At the r²SCAN+rVV10 level, CuAuAl2Te4 (copper gold aluminum telluride) in I-4, tetragonal shows a gap slope with pressure of 96.4 meV/GPa, a calculated gap slope with log volume of -5.67 eV, a calculated least direct gap slope with log volume of -5.67 eV and a hydrostatic bulk modulus of 58.8 GPa.
According to r²SCAN+U, CuNiPtO4 (copper nickel platinum oxide) in P4122, tetragonal has a volume of 10.7 Å³ per atom.
According to r²SCAN, zircon-type TbCrO4 (remark: 4f moments left out) has a largest atomic moment of 0.81 μB, a magnetisation of 0.15 T and a lead of parallel spins over the best other order of 15 meV per magnetic atom. As measured, TbCrO4 (I41/a) has an ordered moment of 8.97 μB (for Tb, 2 K, neutron powder diffraction).
At the r²SCAN level, the Mg-Cu compound Mg5Cu in P4/mmm, tetragonal shows an interband ε2 (0.5 eV) of 109, an interband ε2 (0.75 eV) of 93, an interband ε2 (1 eV) of 44, an interband ε2 (1.25 eV) of 34, an interband ε2 (1.5 eV) of 23 and an interband ε2 (2 eV) of 10.